Task: estimate the DFT-r2SCAN result for orthorhombic NpRb2F6 (Cmcm).
Answer: calculated band gap 1.61 eV

Q: What does r²SCANh give for orthorhombic ordered Cd0.25Zn0.75S (Pmn2_1)?
A: The calculated band gap is 3.02 eV.
When Cd0.25Zn0.75S (alloy, P63mc) is measured, the band gap is 3.2 eV (film, optical absorption).

Task: estimate the DFT-HSE06 result for triclinic Ga2Sr3O6 (P1).
Answer: calculated band gap 4.54 eV

Task: estimate the r²SCAN+rVV10 result for orthorhombic AgYTeSe (Cmm2).
Answer: calculated band gap 0.95 eV

Q: What does DFT-HSE06 give for monoclinic PaSrCs2Se4 (P2/m)?
A: The calculated band gap is 2.18 eV.

Q: What does DFT (LDA) give for L10 PdFe (spins 120° spiral)?
A: The calculated band gap is 0.00 eV.

Task: estimate the r²SCAN+U result for monoclinic VTiInF6 (C2/c).
Answer: calculated band gap 1.55 eV

Task: estimate the DFT-r2SCAN result for TlGeSbO6 (P-31c).
Answer: calculated band gap 1.15 eV

Q: What does GW (G0W0@r²SCAN) give for hexagonal BeS (P6_3mc)?
A: The calculated band gap is 4.99 eV.
Measurements on BeS (F-43m) find a band gap of 5.5 eV.

Task: estimate the DFT-HSE06 result for AgRh2Se4 (Fd-3m).
Answer: calculated band gap 0.00 eV

Task: estimate the DFT-HSE06 result for monoclinic AuRbSeO2 (C2/c).
Answer: calculated band gap 2.29 eV

Task: estimate the DFT-HSE06 result for Sr5Si2P6 (Pbam).
Answer: calculated band gap 0.86 eV

Task: estimate the AM05 result for tetragonal Mo5Ti3 (P4mm).
Answer: calculated band gap 0.00 eV

Task: estimate the DFT-HSE06 result for rhombohedral UY2Ce2O10 (R-3m).
Answer: calculated band gap 2.97 eV

Task: estimate the DFT-HSE06 result for Ca2NiNb2O8 (C2/c).
Answer: calculated band gap 4.45 eV

Task: estimate the r²SCAN+rVV10 result for rhombohedral Ac3LaK4Se8 (R-3m).
Answer: calculated band gap 2.73 eV